Simulation summary

monoclinic Au2RhSr6 in P21/c, #14 was studied in r2SCAN meta-GGA, where its volume equals 37.0 Å³/atom.
tetragonal Ni4Sr2GeP3 in P4mm, #99 was studied in r2SCAN meta-GGA, where its volume equals 16.9 Å³/atom.
Within GGA-PBEsol, Ta4RhAu3 in I4/mmm is found to have a volume of 16.4 Å³/atom.
orthorhombic GaNd4SbS9 in Aea2, #41 was studied in r2SCAN meta-GGA, where its volume equals 23.8 Å³/atom. Experimentally, GaNd4SbS9 (Aea2) has a volume of 23.14 Å³/atom (293 K, diffraction).
SnGe3S2Se2 in R3m (-1.5% biaxial strain in the (0001) plane) was studied in DFT-LDA, where its volume equals 21.0 Å³/atom.
hexagonal Ni2Fe3Th in P6/mmm, #191 was studied in r2SCAN meta-GGA, where its volume equals 14.8 Å³/atom.
rhombohedral Sn2Pb3SSe4 in R3m, #160 (under biaxial strain of -4.5% in the (0001) plane) was studied in MACE-MPA-0 (machine-learned potential), where its volume equals 27.5 Å³/atom.
Within AM05, CsCl-type cesium auride in Pm-3m, #221 is found to have a volume of 39.0 Å³/atom. Experiment gives it a volume of 38.60 Å³/atom (293 K, diffraction).